Simulation summary

With r2SCAN, we obtain for RbLiPdF6 [P312] an atomic volume of 16 Å³ per atom.
Calculations on Re4Fe2PtNi3 [P4mm] with PET-OMat-S (machine-learned potential) yield an atomic volume of 13 Å³ per atom.
With r2SCAN+rVV10, we obtain for (N2H6)2(N2H5)2(P6O18) [P-1] an atomic volume of 9 Å³ per atom. When it is measured, the volume is 9.58 Å³/atom (diffraction).
Calculations on RbMnPuBr6 [P-31c] with r2SCAN+U yield an atomic volume of 38 Å³ per atom.
Calculations on Ca6PtAg [Amm2] (+0.75% uniaxial strain parallel to [010]) with r2SCAN yield an atomic volume of 32 Å³ per atom.
Calculations on VNb7 [P4/mmm] with GFN1-xTB (tight binding) yield an atomic volume of 18 Å³ per atom.
Calculations on Mn2Co3Ga [Cmmm] with r2SCAN yield an atomic volume of 12 Å³ per atom.
With PBEsol, we obtain for Pb3MgSeTe3 [Amm2] an atomic volume of 31 Å³ per atom.